Computed values

Pd-Au-Hg compound Pd<sub>2</sub>AuHg (I4/mmm) | r2SCAN meta-GGA | cell volume per atom: 17 Å3/atom
Ti-Ta-W compound TiTaW<sub>2</sub> (P4mm) | GGA-PBEsol (remark: without LO-TO splitting) | highest optical phonon frequency at Γ: 280 cm-1
Sc<sub>2</sub>Ge<sub>2</sub>S<sub>5</sub> (P-3m1), sheet, 1 layer | rev-vdW-DF2 | cleavage energy: 0.3 J/m2
hcp Ru (P63/mmc) | PET-OMAD-S (machine-learned potential) | bulk modulus B: 326 GPa [experiment: bulk modulus 320.8 GPa (298 K, isothermal)]
KMn<sub>2</sub>AsS (I4mm) | r2SCAN meta-GGA | site magnetic moment (max.): 3.90 μB | magnetic polarization J: 0.00 T | energy by which FM order is favored over the best competing order: -498 meV per magnetic atom
layered hexagonal AlN | r²SCAN+rVV10 | magnetic moment: 0.0 μB per atom
Y-Cd-Sn compound YCdSn (Pnma), (001) face | RPBE (remark: relaxed again to a volume 9% larger than its try's) | ΔE_H (RPBE): -0.44 eV | DFT-RPBE CH<sub>3</sub> adsorption energy: 0.80 eV | difference in adsorption energy (H minus CH<sub>3</sub>) calculated with the RPBE functional: -1.24 eV
LaAu2B2 (I4/mmm) | PET-OMat-S (machine-learned potential) | lowest Γ-point phonon frequency excluding acoustic modes (imaginary reported as negative): -28.55 cm-1
Nb-Ru-Cu-Al compound Nb<sub>2</sub>Ru<sub>4</sub>CuAl<sub>3</sub> (Amm2) | WC | calculated E<sub>gap</sub>: 0.0 eV
monoclinic KYGeS4 (P21) | r2SCAN meta-GGA | cell volume per atom: 26 Å3/atom
barium gold silicide BaAuSi (P2<sub>1</sub>3) | r2SCAN meta-GGA | mass per unit volume: 7.57 g/cc | energy above the convex hull of competing phases: 13 meV per atom | cohesive energy E<sub>c</sub>: 4.07 eV atom⁻¹ | density of states at the Fermi level: 0.34 per eV per atom
L12 Ag<sub>3</sub>In, -1.5% biaxial strain in the (001) plane | GGA-PBEsol | bulk resistivity × MFP, basal plane: 8.873 10⁻¹⁶ Ω m² | c-axis resistivity–mean free path product: 9.303 10⁻¹⁶ Ω m²
lithium manganese titanium iodide LiMnTiI<sub>6</sub> (R3) | PBEsol+DMFT at 600 K, paramagnetic | largest long-lived local moment along one axis in paramagnetic DMFT: 4.8 μB | E<sub>g</sub> (DMFT, paramagnetic): 0.5 eV
LuAlO3 (C2/m) | HSE06@PBE | calculated smallest valence-to-conduction band gap at the same k-point: 6.243 eV
NaCl-type BaS, at 0.5 GPa | GW (G₀W₀@PBE) | calculated E<sub>gap</sub>: 3.5 eV [experiment: BaS (Fm-3m) at ambient pressure: band gap 3.78 eV]
Nd<sub>3</sub>O<sub>4</sub>Cl (Pmma) | HSE06 hybrid DFT (remark: 4f levels left out) | calculated smallest direct band-gap energy E<sub>g</sub>,dir: 2.85 eV
InAl2PAs2 (I-4m2), +0.75% biaxial strain in the (001) plane | GGA-PBEsol | cell volume per atom: 24 Å3/atom
calcium aluminum silicide CaAlSi (P6<sub>3</sub>/mmc), no spin | r2SCAN meta-GGA | mass per unit volume: 2.38 g/cc | cohesive energy E<sub>c</sub>: 3.89 eV atom⁻¹ | density of states at the Fermi level: 0.352 per eV per atom
cesium lead tantalum oxide Cs<sub>2</sub>PbTa<sub>2</sub>O<sub>7</sub> (Imm2) | HSE06 hybrid DFT | calculated smallest direct band-gap energy E<sub>g</sub>,dir: 4.77 eV
BaCd2P2 (P-3m1) | GGA-PBEsol | G<sub>H</sub>: 34.87 GPa | E<sub>Hill</sub>: 87.24 GPa | elastic stiffness c11: 112.9 GPa | elastic stiffness c12: 33.62 GPa | elastic stiffness c13: 33.36 GPa
thallium barium oxide Tl<sub>4</sub>Ba<sub>3</sub>O<sub>5</sub> (P-3m1) | r²SCAN+rVV10 | magnetic moment: 0.0 μB per atom
C14 HfFe<sub>2</sub> (P6<sub>3</sub>/mmc) | GGA-PBE | mass per unit volume: 11.31 g/cc | energy above the convex hull of competing phases: 16 meV per atom | cohesive energy E<sub>c</sub>: 5.74 eV atom⁻¹ | density of states at the Fermi level: 0.69 per eV per atom
La2GeI2 (P-3m1) | GGA-PBE | cell volume per atom: 41 Å3/atom [experiment: volume 37.29 Å³/atom (diffraction)]
C<sub>2</sub>N<sub>2</sub>S<sub>2</sub> (C2) | r²SCAN+D4 | mass per unit volume: 1.70 g/cc | energy above the convex hull of competing phases: 562 meV per atom
PtAg3 (Pmmm) | PBEsol+SOC | mean density of states in a window of roughly ±0.2 eV centred on E<sub>F</sub>: 0.374 states/eV per atom | average v<sub>F</sub>: 6.939 10⁵ m/s
lithium aluminum phosphide Li<sub>3</sub>AlP<sub>2</sub> (Ibam) | r²SCAN with spin-orbit coupling | valley splitting Δ<sub>v</sub> of the valence band edge at the r²SCAN level: 0.000 meV
titanium chromium antimonide Ti<sub>5</sub>CrSb<sub>2</sub> (P-4m2) | r2SCAN meta-GGA | mass per unit volume: 6.41 g/cc | energy above the convex hull of competing phases: 70 meV per atom | cohesive energy E<sub>c</sub>: 4.36 eV atom⁻¹ | density of states at the Fermi level: 1.07 per eV per atom
Al2Ga2SiO8 (C2/m) | PET-OMat-S (machine-learned potential) | cell volume per atom: 10 Å3/atom
SnPtS2Se2 (Pm), +2.4% uniaxial strain along [010] | WC | calculated E<sub>gap</sub>: 0.0 eV
barium lanthanum antimonide Ba<sub>2</sub>La<sub>2</sub>Sb<sub>3</sub> (I2<sub>1</sub>3) | a learned potential, Reuss's bound at 300 K, on a structure that the potential relaxed and DFT didn't | K<sub>R</sub> (300 K, MLIP): 46.1 GPa
scandium gallium nitride Sc<sub>5</sub>GaN<sub>6</sub> (C2/m) | GGA-PBEsol | lowest Γ-point phonon frequency excluding acoustic modes (imaginary reported as negative): 103.0 cm-1
joséite-B (Bi<sub>4</sub>Te<sub>2</sub>S) | rev-vdW-DF2 | mass per unit volume: 8.24 g/cc | density of states at the Fermi level: 0.02 per eV per atom [experiment: density 8.3 g/cm³ (joséite-B, measured on natural mineral)]